Task: estimate the B3LYP result for fergusonite samarium niobate (remark: 4f levels left out).
Answer: calculated energy gap 5.91 eV
In experiments on it, the band gap is 4.95 eV (monoclinic fergusonite, powder, UV-vis diffuse reflectance).